First-principles data

## InBr (space group Cmcm), biaxially strained by -1.5% in the (010) plane
DFT (PBEsol) results
longest distance from Br to its first shell of neighbours: 3.173 Å
strain normal to the (010) plane: 1.312 %

## Y3Mg4Ag (space group P4/mmm)
r2SCAN meta-GGA results
plasma frequency: 3.10 eV
rms Fermi velocity: 3.68 ×10⁵ m/s
resistivity times mean free path: 21.4 ×10⁻¹⁶ Ω m²
lowest plasma frequency: 2.87 eV
highest plasma frequency: 3.21 eV
resistivity times mean free path along best axis: 21.2 ×10⁻¹⁶ Ω m²

## VPtB (space group Cmcm)
r2SCAN meta-GGA results
energy of formation: -0.67 eV/atom

## In2Al (space group C2/c)
r2SCAN meta-GGA results
mean Bader basin volume (In): 25.9 Å³
mean Bader basin volume (Al): 18.2 Å³

## AgPd3O6 (space group Cmmm)
r2SCAN meta-GGA results
energy of formation: -0.49 eV/atom

## RbSbTe2 (space group R-3m)
r2SCAN+rVV10 results
energy above hull: 0.0 meV/atom
cohesive energy: 2.76 eV/atom
density: 5.21 g/cm³
formation energy with spin-orbit coupling: -0.597 eV/atom

## Ba2PdIr3O12 (space group R-3m)
r2SCAN meta-GGA results
theoretical band gap with spin-orbit coupling: 0.00 eV

## Fm-3m PbTe(110) on P3121 BaZnO2(10-10)
r2SCAN+rVV10 results
work of separation: 0.884 J/m²
shortest distance across: 2.33 Å
interface dipole: 0.637 eV

## AgPb2MnCl8 (space group P2/m)
r2SCAN+U+rVV10 results
states at Fermi level with spin-orbit coupling: 0.34 per eV per atom

## MgNi2P (space group Cmcm)
r2SCAN meta-GGA results
states at the Fermi level: 0.49 per eV per atom

## RhPdZnGa (space group P4mm)
r2SCAN meta-GGA results
reflectance (450 nm): 43 %
reflectance (550 nm): 48 %
reflectance (633 nm): 51 %
reflectance (650 nm): 52 %

## NbRu2Cu (space group P4/mmm)
r2SCAN meta-GGA results
lowest optical phonon at the zone centre (negative if imaginary): 150.5 cm⁻¹

## PbMgTeO6 (space group P-31c)
HSE06 hybrid DFT results
theoretical least direct gap: 1.82 eV
theoretical band gap with spin-orbit coupling: 1.70 eV
theoretical least direct gap with spin-orbit coupling: 1.85 eV

## cubic BN, [110]–[001] shear strain: +1.5%
PBEsol+D3 results
theoretical smallest direct gap: 8.589 eV
expt.: BN (hexagonal (h-BN), P63/mmc): smallest direct gap 6.4 eV (film, 300 K, photocurrent spectroscopy)

## BaSrSb (space group P4/nmm)
r2SCAN+rVV10 results
net moment: 0.00 μB/atom

## Fe2IrCu (space group P4/mmm)
r2SCAN meta-GGA results
states at Fermi level with spin-orbit coupling: 0.58 per eV per atom
cohesive energy with spin-orbit coupling: 4.88 eV/atom